Calculated properties

HSEsol gives the lanthanum platinum antimonide LaPtSb (#186) an electronic density of states near the Fermi level (within about 0.4 eV) of 0.255 states/eV per atom.

r2SCAN+rVV10 gives W2C (P-31m) an electronic density of states near the Fermi level (within about 0.4 eV) of 0.524 states/eV per atom.

PBEsol gives the copper silver hafnium phosphide CuAg$_{3}$Hf$_{2}$P$_{4}$ (#8) an electronic density of states near the Fermi level (within about 0.4 eV) of 0.163 states/eV per atom.

HSE12s predicts that a gallium dopant on a zinc site (site 3 of 3) in intermetallic Sr$_{4}$PdZn$_{3}$ (#25) (1 in 12) has an electronic density of states near the Fermi level (within about 0.4 eV) of 0.601 states/eV per atom.

rev-vdW-DF2 predicts that a neutral Se vacancy (site 3 of 6) in TaW3S2Se6 (Pm) (24-atom cell) (remark: doubtful: the average over energy may be far from the value at the Fermi level itself, and can even change the other way) has an electronic density of states near the Fermi level (within about 0.4 eV) of 0.182 states/eV per atom.

r2SCAN predicts that a cobalt dopant on a ruthenium site (site 4 of 7) in intermetallic Ru$_{7}$Ir$_{5}$ (#156) (4.76% Co) has an electronic density of states near the Fermi level (within about 0.4 eV) of 0.872 states/eV per atom.

r2SCAN gives a neutral zirconium vacancy (next to 3 Al, 12 Ni and 1 Zr) in intermetallic Zr$_{3}$Ni$_{8}$Al (#8) (36-atom cell) an electronic density of states near the Fermi level (within about 0.4 eV) of 0.749 states/eV per atom.

TM predicts that intermetallic Zr$_{2}$PtPdAl$_{2}$ (#187) has an electronic density of states near the Fermi level (within about 0.4 eV) of 0.647 states/eV per atom.

LDA gives Ba4IrRh3Sb4F4 (I-42m) an electronic density of states near the Fermi level (within about 0.4 eV) of 0.477 states/eV per atom.

r2SCAN predicts that VRh6Al (P4/mmm) has an electronic density of states near the Fermi level (within about 0.4 eV) of 0.777 states/eV per atom.

PBEsol gives a neutral palladium vacancy (site 2 of 3) in intermetallic Ba$_{2}$SrPd$_{4}$Sn$_{3}$ (#115) (30-atom cell) an electronic density of states near the Fermi level (within about 0.4 eV) of 0.623 states/eV per atom.

PBEsol gives In$_{2}$Ga$_{2}$Al$_{2}$P$_{3}$N$_{3}$ (#25) an electronic density of states near the Fermi level (within about 0.4 eV) of 0.091 states/eV per atom and a formation energy referenced to the Pmm2 phases of InGaAlN$_{3}$ and InGaAlP$_{3}$ of 208.1 meV per atom.

r2SCAN+rVV10 gives a neutral tungsten vacancy (site 2 of 2) in NbW$_{2}$S$_{3}$Se$_{3}$ (#156) (36-atom cell) (remark: doubtful: the cells may differ in a second way, such as a distortion that only some of them made, so their differences needn't come from the stated change) an electronic density of states near the Fermi level (within about 0.4 eV) of 0.441 states/eV per atom.

HSE06+D3(BJ) gives Nb2Hf2S7Te (Pm) an electronic density of states near the Fermi level (within about 0.4 eV) of 0.411 states/eV per atom.

r2SCAN+SOC predicts that a neutral antimony vacancy in zirconium antimonide Zr$_{2}$Sb (#139) (30-atom cell) has an electronic density of states near the Fermi level (within about 0.4 eV) of 0.722 states/eV per atom.

PBEsol predicts that intermetallic TaNi$_{3}$ (#59) has an electronic density of states near the Fermi level (within about 0.4 eV) of 0.608 states/eV per atom.

EV93 gives μ-Nb$_{7}$Ni$_{6}$ (+2% uniaxial strain along [1-100]) an electronic density of states near the Fermi level (within about 0.4 eV) of 1.070 states/eV per atom.

SOGGA gives hcp Co (P63/mmc) (spins parallel) an electronic density of states near the Fermi level (within about 0.4 eV) of 1.028 states/eV per atom, a spin polarization near the Fermi level of -39.20 % and a maximum atom-resolved spin moment of 1.536 Bohr magnetons. Experiment gives Co (P63/mmc) an ordered moment of 1.71 μB (powder, for Co).

PBEsol gives SiTe$_{2}$ (#205) an electronic density of states near the Fermi level (within about 0.4 eV) of 0.557 states/eV per atom.

optB88-vdW predicts that Sb replacing Te in Ba2AuTe2F2 (P-4m2) (1-in-8 replacement) has an electronic density of states near the Fermi level (within about 0.4 eV) of 0.411 states/eV per atom.

OFR2 predicts that intermetallic ZrCoHg (#189) has an electronic density of states near the Fermi level (within about 0.4 eV) of 0.952 states/eV per atom and a spin polarization near the Fermi level of -13.30 %.

BEEF-vdW gives PtSSe (#156) (at 4 GPa) an electronic density of states near the Fermi level (within about 0.4 eV) of 0.252 states/eV per atom.

PBEsol gives the nickel platinum silicide NiPtSi$_{4}$ (#18) (on the lattice of NiPtGe4) an electronic density of states near the Fermi level (within about 0.4 eV) of 0.391 states/eV per atom, a modulus of rigidity (Hill average) of 53.71 GPa, a Hill Young's modulus E$_{H}$ of 133.6 GPa, a Poisson's ratio from the Hill-averaged bulk and shear moduli of 0.244, a longitudinal wave speed c$_{L}$ in a polycrystal of 5.058 km s⁻¹ and a speed of sound (shear waves, polycrystal) of 2.944 km s⁻¹.

BEEF-vdW predicts that CdGeAs$_{2}$ (#8) has an electronic density of states near the Fermi level (within about 0.4 eV) of 0.284 states/eV per atom.